According to DFT (PBE), SnWO₅ in I4mm, #107 has a lowest optical phonon frequency at Γ (imaginary shown as negative) of -155.1 cm^-1. According to MACE-MPA-0 (machine-learned potential), NbRhCoAl in P4mm, #99 has a lowest optical phonon frequency at Γ (imaginary shown as negative) of 113.7 cm^-1. According to MACE-MPA-0 (machine-learned potential), NbMo in Cmmm, #65 (at 16 gigapascals) has a lowest optical phonon frequency at Γ (imaginary shown as negative) of 195.6 cm^-1. At the DFT (PBEsol) level, GaAlN2 in P4/mmm (-3% uniaxial strain along [001], other dimensions held) shows a lowest optical phonon frequency at Γ (imaginary shown as negative) of 224.2 cm^-1. At the DFT (PBEsol) level, vacancy-ordered double perovskite cesium hexaiodotellurate (at 1.5 gigapascals) shows a lowest optical phonon frequency at Γ (imaginary shown as negative) of 15.25 cm^-1. At the DFT (PBEsol) level, NiAs-type MgSe in P63/mmc shows a lowest optical phonon frequency at Γ (imaginary shown as negative) of 125.9 cm^-1, an average κ_L at 300 K of 4.991 W m⁻¹ K⁻¹, a phonon thermal conductivity κ_ph in the plane normal to c at 300 K of 4.335 W m⁻¹ K⁻¹, a c-axis κ_lat at 300 K of 6.304 W m⁻¹ K⁻¹ and a direction-averaged lattice contribution to the thermal conductivity at 300 K with every element isotopically pure of 5.147 W m⁻¹ K⁻¹. At the DFT (PBEsol) level, ordered Mg₀.₅Zn₀.₅Se in P3m1, #156 shows a lowest optical phonon frequency at Γ (imaginary shown as negative) of 50.11 cm^-1, an average high-frequency dielectric constant of 6.013 and a long-wavelength refractive index n_∞ averaged over polarisation directions of 2.452. According to DFT (PBEsol), Sc₂AlN₃ in I4/mmm, #139 has a lowest optical phonon frequency at Γ (imaginary shown as negative) of 133.1 cm^-1. At the MACE-MPA-0 (machine-learned potential) level, Ti₂Cd in I4/mmm, #139 (+1.6% biaxial strain parallel to (001), zero out-of-plane strain) shows a lowest optical phonon frequency at Γ (imaginary shown as negative) of 102.9 cm^-1. At the DFT (PBE) level, cubic rhenium(VI) oxide (at 5 gigapascals) shows a lowest optical phonon frequency at Γ (imaginary shown as negative) of 376.6 cm^-1. At the EAM (force field) level, TiCuAl₄ in I4/mmm, #139 shows a lowest optical phonon frequency at Γ (imaginary shown as negative) of -115.9 cm^-1. According to CHGNet 0.3.0 (machine-learned potential), CsCl-type LuAu ((001) in-plane biaxial strain of -1.5%) has a lowest optical phonon frequency at Γ (imaginary shown as negative) of 54.27 cm^-1. According to CHGNet 0.3.0 (machine-learned potential), Ni₃Sb in Pm3̄m, #221 has a lowest optical phonon frequency at Γ (imaginary shown as negative) of 87.99 cm^-1. At the PBE+D3(BJ) level, t-tellurium ((0001) in-plane biaxial strain of -0.8%) shows a lowest optical phonon frequency at Γ (imaginary shown as negative) of 82.13 cm^-1. At the DFT (r2SCAN) level, fluorite-type PtAl2 in Fm-3m (at 4.5 GPa) shows a lowest optical phonon frequency at Γ (imaginary shown as negative) of 253.7 cm^-1, a λ_ep of 0.424 and an electron MFP at 300 K of 13.62 nm. At the PET-MAD-S 1.6+D3(BJ) (machine-learned potential) level, MgScSe₂I in I4̄m2, #119 shows a lowest optical phonon frequency at Γ (imaginary shown as negative) of 40.48 cm^-1. According to DFT (PBEsol), CaC2-type barium dioxide ((001) in-plane biaxial strain of -1.2%) has a lowest optical phonon frequency at Γ (imaginary shown as negative) of 168.4 cm^-1. At the DFT (PBEsol) level, PbTiS₃ in P4mm, #99 shows a lowest optical phonon frequency at Γ (imaginary shown as negative) of 29.95 cm^-1. At the PET-OMat-S (machine-learned potential) level, Hf₂ZrTiN₄ in I4/mmm, #139 shows a lowest optical phonon frequency at Γ (imaginary shown as negative) of 109.9 cm^-1. According to GFN1-xTB (tight binding), Ti in P6/mmm (-1.5% biaxial strain in the (0001) plane, other dimensions held) has a lowest optical phonon frequency at Γ (imaginary shown as negative) of -66.07 cm^-1. At the DFT (PBE) level, Ti₃GaN₄ in Pm3̄m, #221 shows a lowest optical phonon frequency at Γ (imaginary shown as negative) of 162.5 cm^-1. According to DFT (PBEsol), ordered WGe₀.₅Si₁.₅ in P4mm, #99 has a lowest optical phonon frequency at Γ (imaginary shown as negative) of 131.8 cm^-1, an e-ph resistivity at 300 K (I ∥ ab) of 15.69 μΩ cm, a phonon-induced electrical resistivity in the c direction at 300 K of 10.09 μΩ cm, a λ_ep of 0.099 and an electron MFP at 300 K of 35.53 nm. According to MACE-MPA-0 (machine-learned potential), AuIn₂Sn in P6̄m2, #187 has a lowest optical phonon frequency at Γ (imaginary shown as negative) of 10.81 cm^-1. According to DFT (PBEsol), NbMo₃ in Cmmm, #65 has a lowest optical phonon frequency at Γ (imaginary shown as negative) of 108.7 cm^-1, a λ_ep of 0.287 and an electron MFP at 300 K of 16.46 nm. At the DFT (LDA) level, rock-salt tantalum monocarbide in Fm3̄m, #225 ((001) in-plane biaxial strain of +1.6%) shows a lowest optical phonon frequency at Γ (imaginary shown as negative) of 512.2 cm^-1. According to DFT (PBEsol), AlPN₂ in P4̄m2, #115 has a lowest optical phonon frequency at Γ (imaginary shown as negative) of -414.7 cm^-1. According to DFT (PBEsol), GaBAs₂ in R3m, #160 (+3% uniaxial strain parallel to [0001]) has a lowest optical phonon frequency at Γ (imaginary shown as negative) of 83.03 cm^-1. According to DFT (PBEsol), rock-salt cadmium(II) oxide (+1.5% biaxial strain parallel to (111), zero out-of-plane strain) has a lowest optical phonon frequency at Γ (imaginary shown as negative) of 224.9 cm^-1. At the DFT (LDA) level, YCdPb in F4̄3m, #216 shows a lowest optical phonon frequency at Γ (imaginary shown as negative) of 105.2 cm^-1. According to DFT (r2SCAN), CSi₃ in P2₁/m, #11 has a lowest optical phonon frequency at Γ (imaginary shown as negative) of -582.6 cm^-1. According to DFT (PBEsol), half-Heusler ScAuSn has a lowest optical phonon frequency at Γ (imaginary shown as negative) of 153.1 cm^-1, an average κ_L at 300 K of 11.24 W m⁻¹ K⁻¹ and a direction-averaged lattice contribution to the thermal conductivity at 300 K with every element isotopically pure of 11.35 W m⁻¹ K⁻¹. When it is measured, the thermal conductivity is 11 W/(m K) (polycrystal, 295 K, less the electrons' part, flash diffusivity with Dulong-Petit heat capacity). At the PET-OMat-S (machine-learned potential) level, AgMo₃ in P4/mmm, #123 shows a lowest optical phonon frequency at Γ (imaginary shown as negative) of 130.4 cm^-1.